{"formula": "orthorhombic BeB₄ (beryllium tetraboride)", "sg": "Pnnm, no. 58", "xc": "DFT-PBE", "formation enthalpy [eV per atom]": 0.13, "expt.": "BeB4 (phase not stated): formation enthalpy = -0.18 eV/atom (298 K)"}
{"formula": "BaCuSb", "sg": "P63/mmc", "xc": "HSE06 with spin-orbit coupling", "calculated E_gap [eV]": 0.17}
{"formula": "rock-salt calcium monosulfide", "xc": "DFT-PBEsol", "a [Å]": 5.639, "ρ [g/cm³]": 2.672, "avg. NN distance rNN [Å]": 2.820, "expt.": "a = 5.67 Å (rocksalt, 298 K), density = 2.58 g/cm³ (oldhamite, cubic)"}
{"formula": "trigonal AlIrAgCu", "sg": "P3m1, no. 156", "xc": "DFT (r2SCAN)", "formation enthalpy [eV per atom]": -0.14}
{"formula": "BaCu2Se2", "sg": "Pnma", "xc": "a learned potential, quasi-harmonic to first order, on a structure that the potential relaxed and DFT didn't", "average linear thermal expansion coefficient at 300 K (machine-learning potential) [ppm/K]": 19.6, "MLIP-predicted mode-averaged Gruneisen parameter at T = 300 K": 1.99, "(∂P/∂T)_V at 300 K from a machine-learned interatomic potential [MPa/K]": 3.73, "axial thermal expansivity along a at T = 300 K using a machine-learned force field [ppm/K]": 22.5, "b-axis CTE at 300 K (ML potential) [ppm/K]": 21.3, "thermal expansion coefficient along the c axis at 300 K from a machine-learned potential [ppm/K]": 15.1, "expt.": "Grüneisen parameter = 2.03 (295 K, heat capacity with expansion and bulk modulus from synchrotron XRD)"}
{"formula": "NC–Si–O–Si–Cl dimer structure strained by +1.5%", "xc": "DFT-PBE", "sum of the strain and steric energies [eV per dimer]": 0.46}
{"formula": "triclinic ordered InMg₀.₅Zn₀.₅SiN₃", "sg": "P1, no. 1", "case": "1:1 superlattice", "xc": "DFT (r2SCAN)", "average distance from Mg to its 4 nearest neighbors [Å]": 2.082}
{"formula": "tetragonal RbClO₄ (rubidium perchlorate)", "sg": "I4₁/amd, no. 141", "xc": "DFT (r2SCAN)", "formation enthalpy [eV per atom]": -0.73, "expt.": "RbClO4 (Pnma): formation enthalpy = -437 kJ/mol (at 298 K)"}
{"formula": "orthorhombic RbSb", "sg": "P2₁2₁2₁, no. 19", "xc": "DFT (r2SCAN)", "magnetic moment per atom [μB per atom]": 0.00}
{"formula": "MoSiAs", "sg": "P4/nmm", "xc": "DFT (r2SCAN)", "formation enthalpy [eV per atom]": -0.25}
{"formula": "orthorhombic AgAuTe", "sg": "Cmcm, no. 63", "xc": "r2SCAN+rVV10", "ρ [g/cm³]": 9.72, "decomposition energy (negative if stable) [meV per atom]": 98, "E_coh per atom [eV per atom]": 3.14, "total DOS at the Fermi energy [per eV per atom]": 0.10}
{"formula": "cubic BaF2", "sg": "Fm-3m", "xc": "DFT-PBE", "remark": "doubtful", "hole effective mass (harmonic mean over directions) [m_e]": 3.965}
{"formula": "NiAs-type nickel monotelluride", "xc": "DFT-PBEsol", "magnetic moment per atom [μB per atom]": 0.00}
{"formula": "monoclinic KI₂Cl", "sg": "P2/m, no. 10", "xc": "r2SCAN+rVV10", "lowest optical phonon frequency at Γ [cm-1]": 40, "highest Γ-point phonon frequency including LO–TO splitting [cm-1]": 203}
{"formula": "cubic Sc₂CdAl", "sg": "Fm-3m, no. 225", "xc": "DFT (r2SCAN)", "formation enthalpy [eV per atom]": -0.39}
{"formula": "hexagonal Ti₂B₂N", "sg": "P-6m2, no. 187", "xc": "DFT (r2SCAN)", "calculated E_gap [eV]": 0.00}